DFT results

Formula	Symmetry	Case	Functional	Remark	Result	experimental value
monoclinic K3YBi2Se6	C2/m	-	HSE06	-	theoretical band gap 2.5 eV	-
rhombohedral CsNiS2	R-3m	-	r2SCAN+rVV10	doubtful: it includes the strain energy of another functional's geometry	energy of formation -0.7 eV/atom	-
amorphous Hf0.56Y0.44Ox	-	-	r2SCAN+rVV10	a learned potential made the glass	density 7.691 g/cm³; Young's modulus 130.186 GPa; mean coordination of the cations 6.450; mean bond length 2.195 Å; formation energy -3.801 eV/atom	-
tetragonal BaMg4Pd2	P4_2/mnm	-	r2SCAN	-	mean Bader charge (Ba) 1.17 e; mean Bader charge (Mg) 1.27 e; mean Bader charge (Pd) -3.13 e	-
tetragonal KNaCmNbO5	P4/nmm	-	r2SCAN	-	sizes of spin moments (with spin-orbit coupling, Cm) 6.34 μB	-
vacancy-ordered double perovskite Rb2SnCl6	Fm-3m	-	DSH	-	theoretical smallest direct gap 5.775 eV	optical gap 4.42 eV (powder, diffuse reflectance)
tetragonal AgCuHgSiSe4	I-4	-	r2SCAN + spin-orbit coupling	The undoped crystal's own electrons and holes change the coefficient by 10 μV/K or more up to 10¹⁸ per cm³ at 300 K, up to 10¹⁹ at 600 K and up to 10²⁰ at 900 K, and the second set's often at heavier doping and lower temperature too. Those values, of which some even have their sign reversed, hang on the gap, and on giving electrons and holes the same relaxation time. r2SCAN usually makes a gap too narrow. HSE06 gives these bands a gap of 0.80 eV	undoped Seebeck coefficient (300 K) -204 μV/K; undoped Seebeck coefficient (600 K) -110 μV/K; undoped Seebeck coefficient (900 K) -101 μV/K	-
Sc4AsSbBi2	P2/m	Te substituting for Sb, 1 in 4	r2SCAN	-	substitution energy -0.6 eV	-
tetragonal MgCd4Se5	I-4	-	r2SCAN+rVV10	-	mean electron mass 0.14 m_e	-
tetragonal TiAgAl5	P4/mmm	-	PET-OMAD-S (machine-learned potential)	doubtful: it relaxed to a cell whose proportions differ from the given one's by over 8%	elastic constant C44 48.74 GPa; Poisson's ratio (Hill average) 0.345; longitudinal speed of sound in a polycrystal 5.844 km/s; transverse speed of sound in a polycrystal 2.845 km/s; elastic Debye temperature 371.7 K	-
hexagonal TaS2(0001)/perovskite GdScO3(001) junction	-	-	r2SCAN+rVV10	-	shortest distance across 1.59 Å; interface dipole 1.07 eV	-
tetragonal Ba2Y2O5	P4/mmm	-	r2SCAN	has imaginary modes	electronic permittivity 3.93; refractive index 1.98; birefringence 0.027; reflectance below the gap 0.108; electronic polarisability 19.1 Å³ per formula unit; highest polar longitudinal frequency 745 cm-1	-